{"formula": "cubic ordered Hf0.75Zr0.25N", "sg": "Pm-3m", "xc": "LDA", "D(E) averaged from about 0.4 eV below to about 0.4 eV above EF [states/eV per atom]": 0.300}
{"formula": "tetragonal Ti-V-Co-Sn compound TiVCo4Sn2", "sg": "P4/mmm", "case": "periodic 1/1 multilayer", "xc": "rSCAN", "remark": "doubtful", "D(E) averaged from about 0.4 eV below to about 0.4 eV above EF [states/eV per atom]": 0.339, "spin polarisation of the electronic states near the Fermi level [%]": 96.28}
{"formula": "cubic Mg-Ag compound Mg7Ag", "sg": "Fm-3m", "xc": "r2SCAN", "magnetic moment [Bohr magnetons per atom]": 0.00}
{"formula": "rhombohedral barium scandium oxide Ba3Sc4O9", "sg": "R-3", "xc": "r2SCAN", "density [g/cm3]": 5.30, "energy relative to competing phases [meV/atom]": -15, "energy of cohesion [eV per atom]": 6.51}
{"formula": "rhombohedral thallium tin telluride Tl2Sn2Te3", "sg": "R-3m", "xc": "optB86b-vdW", "E_form [eV per atom]": -0.27}
{"formula": "cubic Li-Sn compound LiSn3", "sg": "F-43m", "xc": "r2SCAN, Reuss's bound at 300 K", "bulk modulus (Reuss bound) at 300 K calculated with r²SCAN [GPa]": 35.2}
{"formula": "orthorhombic potassium barium tantalum oxide KBa2Ta3O10", "sg": "Amm2", "xc": "r2SCAN", "density [g/cm3]": 7.28, "energy of cohesion [eV per atom]": 6.73}
{"formula": "A15 Nb3Sb", "xc": "PBEsol", "ν (Hill average)": 0.294, "polycrystalline longitudinal elastic wave velocity vl [km s⁻¹]": 5.769, "polycrystalline transverse sound velocity [km s⁻¹]": 3.115, "elastic Debye temperature θD [K]": 395.4, "lab value": "Debye temperature = 345 K (by calorimetry)"}
{"formula": "cubic HfO2 (hafnia)", "sg": "Pa-3", "xc": "r2SCAN", "density [g/cm3]": 10.18, "⟨dNN⟩ [Å]": 2.106, "unit-cell parameter a [Å]": 5.160, "mean distance between the hafnium site and the 6 closest atoms [Å]": 2.106, "lab value": "HfO2 (phase not stated): density = 10.2 g/cm³"}
{"formula": "cubic Li-Pd-Ga compound Li2PdGa", "sg": "F-43m", "xc": "rev-vdW-DF2", "D(E) averaged from about 0.2 eV below to about 0.2 eV above EF [states/eV per atom]": 0.365, "mean Fermi speed [10⁵ m/s]": 8.495}
{"formula": "pyrophyllite (AlSi2O5(OH))", "sg": "P-1", "xc": "r2SCAN+D4", "magnetic moment [Bohr magnetons per atom]": 0.00}
{"formula": "tetragonal In (indium)", "sg": "I4/mmm", "case": "(110) biaxial strain, ε = +1%", "xc": "PBE+D4", "remark": "doubtful", "strain energy per atom [meV/atom]": 1.139}
{"formula": "Cs2MnFeH6", "sg": "I4/mmm", "xc": "r2SCAN", "average volume per atom [Å3/atom]": 14.7}
{"formula": "trigonal FeO (ferrous oxide)", "sg": "P3121", "xc": "r2SCAN+U", "density [g/cm3]": 5.76, "energy relative to competing phases [meV/atom]": 20, "lab value": "FeO (wüstite, Fm-3m): density = 5.7 g/cm³"}
{"formula": "InSb (indium(III) antimonide)", "case": "at 4 gigapascals", "xc": "PBEsol", "average volume per atom [Å3/atom]": 32.1, "lab value": "InSb (F-43m) at ambient pressure: volume = 34.12 Å³/atom (diffraction)"}
{"formula": "Sr2Cu2HfS5", "sg": "C2/m", "xc": "r2SCAN, of the electrons alone, at long wavelengths", "refr. index": 2.690, "birefringence Δn": 0.345}
{"formula": "orthorhombic lithium barium iodide LiBaI3", "sg": "Cmcm", "xc": "r2SCAN+rVV10", "E_form [eV per atom]": -1.80}
{"formula": "spinel magnesium orthogermanate", "case": "(001) biaxial strain, ε = +1.5%", "xc": "rigid-ion Morse (force field)", "strain energy per atom [meV/atom]": 3.573, "mean in-plane normal stress in the tension-positive convention [GPa]": 3.586}
{"formula": "orthorhombic sodium copper oxide NaCu2O3", "sg": "Cmmm", "xc": "r2SCAN", "magnetic moment [Bohr magnetons per atom]": 0.00}
{"formula": "triclinic potassium silver chromium oxide K2Ag4Cr3O12", "sg": "P1", "xc": "r2SCAN", "density [g/cm3]": 4.29, "energy relative to competing phases [meV/atom]": 25, "energy of cohesion [eV per atom]": 4.22}
{"formula": "rhombohedral rubidium yttrium oxide RbYO2", "sg": "R-3m", "xc": "HSE06", "average volume per atom [Å3/atom]": 17.1}
{"formula": "RbRh2As2", "sg": "I4/mmm", "xc": "r2SCAN+rVV10", "computed band gap [eV]": 0.00}
{"formula": "trigonal ordered Cd0.5Zn0.5S", "sg": "P3m1", "case": "(0001) biaxial strain, ε = +0.5%", "xc": "Stillinger-Weber (force field)", "strain energy per atom [meV/atom]": 0.535, "mean in-plane normal stress in the tension-positive convention [GPa]": 0.765}
{"formula": "TiN (titanium mononitride)", "xc": "PBE", "remark": "without LO-TO splitting", "maximum zone-center phonon frequency (no LO-TO splitting) [cm-1]": 507}